DFT results

Ge2O3 (R-3) / HLE16 / effective mass of electrons: 1.23 m_0
orthorhombic LiLa4NiO8 (Cmmm, No. 65), (110) surface, half a plane of Li termination above La / r²SCAN+U / calculated energy gap at the surface: 2.14 eV
CrO3 (Ama2) / r²SCAN+rVV10 / volume: 13.7 A^3/atom [observed: volume = 14.71 Å³/atom (diffraction)]
Ti(TeO3)2 (P21/c) / DFT (r2SCAN) / largest ωLO among the polar modes: 880 cm⁻¹
orthorhombic LaNb2O6Cl (Pnma, No. 62) / DFT (r2SCAN) / effective mass of electrons along the crystallographic b axis: 0.53 m_0 / electron effective mass along a: 1.4 m_0 / conduction-band effective mass along c: 1.9 m_0
NiAu2Zn5 (I4/mmm) / DFT (r2SCAN) / number of electrons in occupied 3d states per Ni atom: 9.1 / DOS-weighted average of E − EF over occupied Ni 3d states: -1.70 eV / number of electrons in occupied 5d states per Au atom: 9.8 / DOS-weighted average of E − EF over occupied Au 5d states: -5.15 eV / number of electrons in occupied 3d states per Zn atom: 10 / DOS-weighted average of E − EF over occupied Zn 3d states: -7.88 eV
monoclinic Bi5CuS8 (C2, No. 5) / HSE06 + spin-orbit coupling / undoped electrical conductivity over relaxation time along the best-conducting direction at room temperature: 0.0056 ×10¹⁸ per Ω m s / undoped electrical conductivity over relaxation time along the best-conducting direction at 600 K: 0.39 ×10¹⁸ per Ω m s / undoped electrical conductivity over relaxation time along the best-conducting direction at 900 K: 1.9 ×10¹⁸ per Ω m s / undoped σ/τ along the second-best conducting axis at room temperature: 0.0037 ×10¹⁸ per Ω m s / undoped σ/τ along the second-best conducting axis at 600 K: 0.25 ×10¹⁸ per Ω m s / undoped σ/τ along the second-best conducting axis at 900 K: 1.2 ×10¹⁸ per Ω m s
rhombohedral Sc3YO6 (R-3, No. 148) / HSE06+BSE / binding energy of the lowest Q = 0 exciton: 0.607 eV / first bright exciton energy EX: 5.300 eV / n at 589 nm including e–h interaction: 2.090
rhombohedral Y3Ag3ZrSe8 (R-3m, No. 166) / r²SCAN+rVV10 / modulus of the zirconium nuclear quadrupole coupling e²Qq/h: 1.51 MHz / highest nuclear quadrupole resonance frequency of zirconium: 0.453 MHz
tetragonal ZrAuSn2 (P4/nmm, No. 129) / DFT (r2SCAN) / C11: 153 GPa / C12: 82.4 GPa / C13: 78.3 GPa / C33: 141 GPa / C44: 47.8 GPa / C66: 56.9 GPa
monoclinic Li2Ba2ZrS5 (C2/m, No. 12), +1% biaxial strain in (001), no Poisson relaxation / DFT (r2SCAN) / E_strain: 1.807 meV/atom / average of the two in-plane principal stresses (tension taken as positive): 1.208 GPa
monoclinic Y6CO5 (C2/m, No. 12) / DFT (r2SCAN) / visible light transmittance of a 10 nm film: 82 % / hyperbolic window width: 0.00 eV / average interband ε₂ between 800 and 2500 nm: 12
monoclinic La2BC (C2/m, No. 12) / r²SCAN+rVV10 / DOS-weighted average of E − EF over occupied C 2p states: -3.05 eV
C8H16CuN6O7 (P-1) / r²SCAN+rVV10 / volume: 9.1 A^3/atom
RbBi2 (Fd-3m) / r²SCAN+rVV10 / modulus of rigidity: 11 GPa / E: 29 GPa
palmierite-type Ba3Nb2O8 (R-3m), (10-11) surface / DFT (PBEsol) / surface IP: 4.68 eV
orthorhombic Hf2AlSi2 (Immm, No. 71), +1.6% biaxial strain in (010), no Poisson relaxation / PET-MAD-S 1.6 (machine-learned potential) / lowest ω_opt(Γ) (< 0 if imaginary): 86.84 cm⁻¹
pyrite-type osmium diselenide / vdW-DF-cx / ΔEf: -0.21 eV per atom [observed: formation enthalpy = -120.1 kJ/mol (cubic, 298 K)]
monoclinic Sc3In3Ga2N8 (P2/m, No. 10) / r²SCAN+D3(BJ) / ΔEf: -0.85 eV per atom
monoclinic RbCu2AuS2 (C2/m, No. 12) / r²SCAN+rVV10 / calculated Eg: 1.38 eV
GaAl2N3 (I4/mmm) / PET-MAD-S 1.6 (machine-learned potential) / lowest ω_opt(Γ) (< 0 if imaginary): 206.4 cm⁻¹ / lattice thermal conductivity (κxx + κyy + κzz)/3 at room temperature: 21.24 W/(m K) / κ_lat ⊥ c at room temperature: 22.86 W/(m K) / c-axis lattice thermal conductivity at room temperature: 18.00 W/(m K) / Tr(κL)/3 at room temperature with zero isotopic mass variance: 21.37 W/(m K)
monoclinic Mg2BN2Br (C2/c, No. 15), at p = 8 GPa / DFT (r2SCAN) / lowest ω_opt(Γ) (< 0 if imaginary): 71.09 cm⁻¹ / ε∞ (isotropic average): 3.684 / mean long-wavelength refractive index: 1.919
orthorhombic SrReO2N (Pmma, No. 51) / DFT (r2SCAN) / interband imaginary permittivity ε″ at 0.5 eV: 1.8 / interband imaginary permittivity ε″ at 0.75 eV: 0.56 / interband imaginary permittivity ε″ at 1 eV: 0.80 / interband imaginary permittivity ε″ at 1.25 eV: 4.3 / interband imaginary permittivity ε″ at 1.5 eV: 9.8 / interband imaginary permittivity ε″ at 2 eV: 11
orthorhombic AgInHfTe3 (Cmcm, No. 63) / hybrid DFT (HSE06) / calculated Eg: 0.37 eV